* r-BN (space group R3m): mTASK calculated direct band gap 6.828 eV [measured: BN (hexagonal layered, P63/mmc): smallest direct gap = 6.36 eV (film, 300 K, photocurrent excitation spectroscopy)]
* HfS6SnTi (space group R3): HSE06+D3(BJ) calculated direct band gap 1.583 eV, harmonic mean of the directional hole effective masses 0.726 m₀
* CaTlSbBr2Cl4 (space group C2), +1.5% uniaxial strain along [001]: HSE06 calculated direct band gap 3.918 eV
* Ge2S2Se8Sn3 (space group P3m1), in the unit cell of Zr2Sn3S2Se8: r²SCAN+D3(BJ) calculated direct band gap 0.606 eV
* AsIn6P4Sb (space group P3m1), biaxially strained by -3% in the (0001) plane: r²SCANh calculated direct band gap 0.284 eV
* orthorhombic copper zinc silicon sulfide, under uniaxial strain of +1.5% in the [001] direction: r²SCAN calculated direct band gap 1.784 eV [measured: unstrained Cu2ZnSiS4 (wurtz-stannite, Pmn21): smallest direct gap = 3.39 eV (single crystal, E perpendicular to c, extrapolated to 0 K, piezoreflectance)]
* GaLuO3 (space group Cmcm): GGA-PBEsol calculated direct band gap 3.291 eV
* AsMgO3 (space group R-3): r²SCAN calculated direct band gap 2.692 eV